## zinc-blende MgSe (F-43m), -2.25% biaxial strain in the (110) plane
PBEsol results
remark: doubtful
isotropic average of the lattice thermal conductivity tensor at 300 K: 16.58 W/m-K
mean κ$_{lat}$ of the monoisotopic crystal at T = 300 K: 17.63 W/m-K

## GaInN$_{2}$ (R-3m)
r2SCAN results
isotropic average of the lattice thermal conductivity tensor at 300 K: 6.315 W/m-K
lattice thermal conductivity perpendicular to the c axis at 300 K: 5.808 W/m-K
κ$_{L}$ along the c axis at 300 K: 7.328 W/m-K
mean κ$_{lat}$ of the monoisotopic crystal at T = 300 K: 6.328 W/m-K

## CaF$_{2}$ (Fm-3m), -0.75% uniaxial strain along [110]
PET-OMat-S (machine-learned potential) results
isotropic average of the lattice thermal conductivity tensor at 300 K: 7.326 W/m-K
mean κ$_{lat}$ of the monoisotopic crystal at T = 300 K: 7.353 W/m-K
measured: unstrained CaF2 (Fm-3m): thermal conductivity = 10 W/(m K) (295 K)

## Al$_{4}$P$_{2}$AsSb (Amm2), +1.5% biaxial strain in the (001) plane
PET-OMat-S+D3(BJ) (machine-learned potential) results
isotropic average of the lattice thermal conductivity tensor at 300 K: 30.71 W/m-K
mean κ$_{lat}$ of the monoisotopic crystal at T = 300 K: 31.18 W/m-K